First-principles data

1. ErPdIn (space group P-62m, no. 189): r2SCAN plasma energy ħω_p 3.9 eV, rms Fermi velocity 0.39 ×10⁶ m/s, ħω_ln 9.4 meV, root-mean-square phonon energy ħω_2 weighted by electron–phonon coupling 11 meV, λ⟨(ħω)²⟩ 86 meV², phonon energy at which the cumulative electron-phonon coupling λ(ω) reaches half its total 10 meV
2. Sr3Al2Sn2 (space group Immm, no. 71): PBEsol + SOC plasma energy ħω_p 2.3 eV, rms Fermi velocity 0.47 ×10⁶ m/s, total density of states at E_F (spin up + spin down) 0.29 per eV per atom, electron–phonon coupling constant λ 0.28, transport e-ph coupling strength (λ_tr) 0.29, phonon energy at which the cumulative transport electron-phonon coupling reaches half its total 12 meV
3. MgNiGa2 (space group Cmcm, no. 63): r2SCAN plasma frequency along the a axis 6.5 eV, plasma frequency along the b axis 4.6 eV, Drude plasma energy ħω_p in the c direction 6.7 eV
4. Ca2Pt2Ga (space group C2/c, no. 15): r2SCAN plasma energy ħω_p 2.5 eV, rms Fermi velocity 0.38 ×10⁶ m/s, ħω_ln 13 meV, root-mean-square phonon energy ħω_2 weighted by electron–phonon coupling 16 meV, λ⟨(ħω)²⟩ 73 meV², phonon energy at which the cumulative electron-phonon coupling λ(ω) reaches half its total 13 meV
5. β-Ta (space group P-421m, no. 113): r2SCAN plasma energy ħω_p 1.9 eV, rms Fermi velocity 0.16 ×10⁶ m/s, ħω_ln 12 meV, root-mean-square phonon energy ħω_2 weighted by electron–phonon coupling 14 meV, λ⟨(ħω)²⟩ 130 meV², phonon energy at which the cumulative electron-phonon coupling λ(ω) reaches half its total 13 meV [expt.: Ta (Im-3m): plasma energy 7.2 eV (295 K, Drude fit)]
6. Mo2C (space group Pnnm): r2SCAN plasma energy ħω_p 6.1 eV, rms Fermi velocity 0.55 ×10⁶ m/s, ħω_ln 24 meV, root-mean-square phonon energy ħω_2 weighted by electron–phonon coupling 33 meV, λ⟨(ħω)²⟩ 830 meV², phonon energy at which the cumulative electron-phonon coupling λ(ω) reaches half its total 21 meV
7. SrRu2As2 (space group I4/mmm, no. 139): r2SCAN plasma energy ħω_p 3.4 eV, rms Fermi velocity 0.53 ×10⁶ m/s, total density of states at E_F (spin up + spin down) 0.32 per eV per atom, electron–phonon coupling constant λ 0.34, transport e-ph coupling strength (λ_tr) 0.39, phonon energy at which the cumulative transport electron-phonon coupling reaches half its total 9.3 meV
8. 1T-SiTe2: PBEsol + SOC plasma energy ħω_p 3.8 eV, rms Fermi velocity 0.57 ×10⁶ m/s, total density of states at E_F (spin up + spin down) 0.45 per eV per atom, electron–phonon coupling constant λ 0.78, transport e-ph coupling strength (λ_tr) 0.79, phonon energy at which the cumulative transport electron-phonon coupling reaches half its total 10 meV